Simulation summary

Cd2MgZn3Se6 (P1, No. 1) by HSE06 → calculated smallest direct gap 2.194 eV
Zn3Al2SeS5 (R3, No. 146), mobile electrons by HSE06 + spin-orbit coupling → highest power factor over relaxation time (300 K) 9.8 ×10¹⁰ W/(m K² s), highest power factor over relaxation time (600 K) 28 ×10¹⁰ W/(m K² s), highest power factor over relaxation time (900 K) 44 ×10¹⁰ W/(m K² s)
chalcopyrite silver gallium ditelluride by r²SCAN+rVV10 → volume 30.2 Å³ per atom [lab value: volume = 29.51 Å³/atom (diffraction)]
ScAuGa (Pnma, No. 62) by TM → density of states within about 0.4 eV of the Fermi level 0.529 states/eV per atom
AcRuIrGe2 (I-4m2, No. 119) by r²SCAN → field gradient Vzz (Ac) -30.5 ×10²¹ V/m², field gradient's asymmetry (Ac) 0.00, field gradient's asymmetry (Ru) 0.00
CaMgSi (F-43m) by HSE06 → calculated least direct gap 1.69 eV, calculated band gap with spin-orbit coupling 1.08 eV [lab value: CaMgSi (Pnma): band gap = 0.26 eV (photoemission)]
stishovite (SiO2) (P42/mnm), Se substituting for Si, 1 in 8 by PET-OMat-S+D3(BJ) (machine-learned potential) → substitution energy 8.52 eV
K2Cu3FeF12 (P1) by r²SCAN+U → magnetisation 0.13 T
Li4Zn(NH2)6 (C222_1, No. 20) by HSE06 → electronic permittivity 2.61, refractive index 1.62, birefringence 0.057, reflectance below the gap 0.055, electronic polarisability 15.6 Å³ per formula unit
NbPd7Pt4 (P-1, No. 2) by r²SCAN → electrons per atom (filled shells, Nb 4d) 3.8, band centre from the Fermi level (filled shells, Nb 4d) -3.52 eV, electrons per atom (filled shells, Pd 4d) 9.3, band centre from the Fermi level (filled shells, Pd 4d) -2.83 eV, electrons per atom (filled shells, Pt 5d) 8.9, band centre from the Fermi level (filled shells, Pt 5d) -3.21 eV
CaY2Se4 (Pnma) by r²SCAN+rVV10 → mean Bader charge (Ca) 1.52 e, mean Bader charge (Y) 1.97 e, mean Bader charge (Se) -1.37 e
cubic boron monoarsenide (F-43m, No. 216) by HSE06 → assured density-of-states mass of the holes in HSE06 0.55 mₑ